Computed values

Crystal; Symmetry; System; expt.; Functional; Remark; Result
tetragonal BiPtBr; P4/nmm; -; -; PBEsol with the coupling to phonons; -; Sommerfeld constant γ 3.69 mJ/(mol K²)
K4ZnAs2; R-3m; -; -; DFT (PBEsol); -; "lowest ω_opt(Γ) (< 0 if imaginary) 36.66 cm^-1; average κL at 300 K 1.065 W/(m·K); basal-plane (⊥ c) lattice thermal conductivity at T = 300 K 1.157 W/(m·K); c-axis lattice thermal conductivity at 300 K 0.881 W/(m·K); average lattice thermal conductivity of the isotopically pure crystal at 300 K 1.068 W/(m·K)"
rhombohedral ordered Hf0.5Zr0.5C; R-3m; -; -; MACE-MPA-0 (machine-learned potential); -; formation energy -0.95 eV atom⁻¹
LiIn3Br6; P21/c; -; -; r2SCAN+rVV10; -; calculated band gap Eg 1.72 eV
trigonal NaBe2F5; P321; -; -; r2SCAN+rVV10; -; "wavenumber of the softest optical phonon -11 cm^-1; maximum zone-center phonon frequency with LO-TO splitting 1077 cm^-1"
rhombohedral BiSbTe3; R3m; atomically thin sheet, layer count 1; -; HSE06@PBE; doubtful; valence band maximum below the vacuum level 5.31 eV
tetragonal La2CdSe4; I-42d; -; La2CdSe4 (Th3P4 type, I-43d): density = 6.58 g/cm³ (calculated from lattice parameter, X-ray); r2SCAN+rVV10; -; "theoretical density 6.42 g/cm³; E_compound − E_competing phases 74 meV/atom; cohesion energy 4.76 eV atom⁻¹"
cubic NiPd2O4; Fd-3m; -; -; r2SCAN meta-GGA; -; total magnetic moment per atom 0.00 μB per atom
orthorhombic NaNi2F6; Pmn21; -; -; r2SCAN+U; -; formation energy -2.27 eV atom⁻¹
Bi3Te2S; P-3m1; -; -; PBE+D3(BJ); -; formation energy -0.23 eV atom⁻¹
hexagonal Mg5Cd; P-62m; -; -; LAK; doubtful: it includes the strain energy of another functional's geometry; enthalpy of mixing ΔH_mix with respect to pure P63/mmc cadmium and P63/mmc magnesium -32.70 meV/atom
cubic CuCl; F-43m; -; volume = 19.90 Å³/atom (diffraction); B3LYP; -; average volume per atom 21.3 Å³/atom